DFT results

With DFT-LDA, we obtain for rock-salt NbC [Fm-3m] (+1.5% uniaxial strain along [001]) an electronic density of states near the Fermi level (within about 0.2 eV) of 0.361 states/eV per atom, an average electron speed at the Fermi level of 8.150 10⁵ m/s, an isotropically averaged Drude plasma energy of 7.569 eV, an ab-plane unscreened plasma frequency of 7.606 eV, a bare c-axis plasma frequency ωp,c of 7.495 eV and a ρ0λ averaged over transport directions of 7.065 10⁻¹⁶ Ω m².
With r2SCAN+rVV10, we obtain for Cs2LiRhCl6 [P-3m1] a net magnetization of 0.00 μB/atom.
With r2SCAN+rVV10, we obtain for RbRu2O5Cl [Cm] a maximal altermagnetic spin-splitting energy of 0.32 eV, an average AM spin splitting of 0.084 eV and an energy by which the lowest altermagnetic ordering is favored over its best non-AM competitor of 0.0 meV per magnetic atom.
Calculations on Zn2GeSiN4 [P2_1] ((100) biaxial strain, ε∥ = +4.5%, ε⊥ = 0) with PET-OMat-S (machine-learned potential) yield a strain energy per atom of 53.87 meV/atom and an avg. in-plane stress (+ = tension) of 15.43 GPa.
Calculations on Ag2BaS2 [P-3m1] with r2SCAN+rVV10 yield a mass per unit volume of 5.86 g/cm³, an energy relative to competing phases of 10 meV/atom and a cohesive energy per atom of 4.00 eV atom⁻¹.
Calculations on Cs2RuI6 [I4/mmm] with r2SCAN+rVV10 yield a highest magnetic moment on any atom of 1.47 μ_B and a volume magnetization μ0M of 0.00 T.
With DFT-LDA, we obtain for B1 cadmium monoxide a mean atomic volume of 12.4 Å^3/atom. Measurements on it find a volume of 12.94 Å³/atom (diffraction).
Calculations on bismuth tellurium iodide (BiTeI) [Pnma] with r2SCAN+rVV10 (remark: without LO-TO splitting) yield a top zone-centre optical mode of 153 cm⁻¹. In the lab, BiTeI (trigonal layered ambient-pressure phase, P3m1) shows a highest zone-centre phonon of 150 cm⁻¹ (single crystal, polarised Raman spectroscopy).
Calculations on SbO(PO4) [C2/c] with r2SCAN+rVV10 yield a theoretical band gap of 3.77 eV.
Calculations on La2CuFeO6 [R-3] with r2SCAN+U yield a mass per unit volume of 6.94 g/cm³ and an energy relative to competing phases of -6 meV/atom.
Calculations on a sheet of gallium monoselenide (GaSe) with GGA-PBEsol yield a theoretical minimum direct energy gap of 2.227 eV.
With GGA-PBE, we obtain for FeCoPt [I4mm] a net magnetization of 1.63 μB/atom.